Computed values

## fluorite-type purple gold, pH: 7
a Pourbaix diagram (r2SCAN, with tabulated energies of ions and oxides) results
Pourbaix decomposition energy at pH 7 and 1.23 V: 5.01 eV per atom
proportion of atoms other than O and H forming aqueous or gaseous species at 1.23 V and pH 7: 0.00 %